First-principles data

Within r2SCAN meta-GGA, SrCaAl4 [No. 216] is found to have a modulus of rigidity of 42 GPa and an elastic modulus of 100 GPa.

Within r2SCAN+U, ZnMnF4 [No. 15] is found to have a modulus of rigidity of 27.7 GPa, an elastic modulus of 73.2 GPa, a Poisson's coefficient ν of 0.32, a density of 4.68 g/cc, a bulk modulus B of 64.1 GPa and a universal anisotropy index A^U of 3.4.

Sr2SiTe2Se2 [No. 11] was studied in r2SCAN+rVV10, where its modulus of rigidity equals 18.3 GPa, its elastic modulus equals 46.6 GPa, its Poisson's coefficient ν equals 0.27, its density equals 4.84 g/cc, its bulk modulus B equals 34.1 GPa and its universal anisotropy index A^U equals 0.77.

Within r2SCAN meta-GGA, BaVO2(PO4) [No. 14] is found to have a modulus of rigidity of 34 GPa and an elastic modulus of 87 GPa.

Within r2SCAN meta-GGA, EuFe2As2 [No. 139] is found to have a modulus of rigidity of 33.9 GPa, an elastic modulus of 85.9 GPa, a Poisson's coefficient ν of 0.27, a density of 7.19 g/cc, a bulk modulus B of 60.5 GPa and a universal anisotropy index A^U of 0.47. As measured, it has a bulk modulus of 39.3 GPa (tetragonal, powder, 300 K, high-pressure XRD).

RhInGa2 [No. 63] was studied in r2SCAN meta-GGA, where its modulus of rigidity equals 45.3 GPa, its elastic modulus equals 119 GPa, its Poisson's coefficient ν equals 0.31, its density equals 8.58 g/cc, its bulk modulus B equals 104 GPa and its universal anisotropy index A^U equals 1.7.

Within r2SCAN meta-GGA, CsTi4Ge2Si2Te4 [Cmm2] is found to have a modulus of rigidity of 28 GPa and an elastic modulus of 68 GPa.

Within r2SCAN meta-GGA, Tb3Zn2Ga [No. 164] is found to have a modulus of rigidity of 38 GPa and an elastic modulus of 96 GPa.

Within r2SCAN meta-GGA, Mg3Ga2Se6 [No. 5] is found to have a modulus of rigidity of 18 GPa and an elastic modulus of 48 GPa.

Within r2SCAN+U, Ba2CuO3 [No. 63] is found to have a modulus of rigidity of 39 GPa and an elastic modulus of 103 GPa.

Within r2SCAN+U, Cu2MgMn3O8 [No. 212] is found to have a modulus of rigidity of 67.1 GPa, an elastic modulus of 178 GPa, a Poisson's coefficient ν of 0.32, a density of 5.17 g/cc, a bulk modulus B of 168 GPa and a universal anisotropy index A^U of 0.27.

Within r2SCAN+rVV10, C2H4N3O4PZn [No. 29] is found to have a modulus of rigidity of 12.5 GPa, an elastic modulus of 33.6 GPa, a Poisson's coefficient ν of 0.34, a density of 2.45 g/cc, a bulk modulus B of 33.2 GPa and a universal anisotropy index A^U of 1.9.

Sc4In3Al [P4/mmm] was studied in r2SCAN meta-GGA, where its modulus of rigidity equals 44.5 GPa, its elastic modulus equals 111 GPa, its Poisson's coefficient ν equals 0.25, its density equals 5.32 g/cc, its bulk modulus B equals 74.2 GPa and its universal anisotropy index A^U equals 0.90.

Ho4Ir7Ge6 [Im-3m] was studied in r2SCAN meta-GGA, where its modulus of rigidity equals 108 GPa, its elastic modulus equals 268 GPa, its Poisson's coefficient ν equals 0.25, its density equals 14 g/cc, its bulk modulus B equals 177 GPa and its universal anisotropy index A^U equals 0.03.

Mg3CuSn [No. 51] was studied in r2SCAN meta-GGA, where its modulus of rigidity equals 16.5 GPa, its elastic modulus equals 44.7 GPa, its Poisson's coefficient ν equals 0.35, its density equals 4.15 g/cc, its bulk modulus B equals 50.4 GPa and its universal anisotropy index A^U equals 2.6.

Ti3W3C2N4 [No. 194] was studied in r2SCAN meta-GGA, where its modulus of rigidity equals 225 GPa and its elastic modulus equals 555 GPa.